Cd4SeTe3 (space group Pc) by DFT-PBEsol -> a-axis lattice constant 7.815 Å, lattice constant b 9.040 Å, c-axis lattice parameter 7.815 Å
C10H8N6 (space group P21, #4), under an applied pressure of 1.5 GPa by HSE06+D3 -> a-axis lattice constant 5.402 Å, lattice constant b 8.531 Å, c-axis lattice parameter 9.943 Å, mass per unit volume 1.543 g/cm³, average nearest-neighbour interatomic distance 1.160 Å, minimum first-shell distance around H 1.073 Å [experimental value: C10H8N6 (P21): a = 5.541, b = 8.931, c = 10.292 Å (single crystal, 172 K, single-crystal X-ray diffraction, on the paper's own axes)]
In3ScS6 (space group R3, #146) by DFT (r2SCAN) -> a-axis lattice constant 6.571 Å, c-axis lattice parameter 17.69 Å
wurtzite InAs (space group P63mc), +0.8% uniaxial strain along [0001] by DFT (r2SCAN) -> a-axis lattice constant 4.303 Å, c-axis lattice parameter 7.140 Å, mass per unit volume 5.503 g/cm³, average nearest-neighbour interatomic distance 2.645 Å, minimum first-shell distance around As 2.645 Å, d_max from As to its first coordination shell 2.663 Å [experimental value: unstrained InAs (F-43m): density 5.66 g/cm³ (300 K); unstrained InAs (wurtzite, P63mc): a = 4.274 Å]
IrSrBaO4 (space group Cmcm, #63) by DFT (r2SCAN) -> a-axis lattice constant 5.625 Å, lattice constant b 13.02 Å, c-axis lattice parameter 5.629 Å, mass per unit volume 7.755 g/cm³, average nearest-neighbour interatomic distance 2.171 Å
AsSeCl (space group C2/m, #12), under an applied pressure of 3 GPa by rVV10 -> a-axis lattice constant 12.04 Å, lattice constant b 3.720 Å, c-axis lattice parameter 6.394 Å, mass per unit volume 4.486 g/cm³, average nearest-neighbour interatomic distance 2.642 Å, minimum first-shell distance around Se 2.575 Å
AuPdBa2P2 (space group P-6m2, #187), under an applied pressure of 4 GPa by DFT-PBEsol -> a-axis lattice constant 4.200 Å, c-axis lattice parameter 9.024 Å, mass per unit volume 7.709 g/cm³, average nearest-neighbour interatomic distance 2.703 Å, minimum first-shell distance around Ba 3.260 Å, d_max from Ba to its first coordination shell 3.365 Å
RbGaHf2O6 (space group P4/mmm), +1.5% biaxial strain in the (110) plane by DFT (r2SCAN) -> a-axis lattice constant 5.989 Å, c-axis lattice parameter 4.104 Å, mass per unit volume 6.862 g/cm³, average nearest-neighbour interatomic distance 2.077 Å, minimum first-shell distance around Ga 1.905 Å, d_max from Ga to its first coordination shell 1.926 Å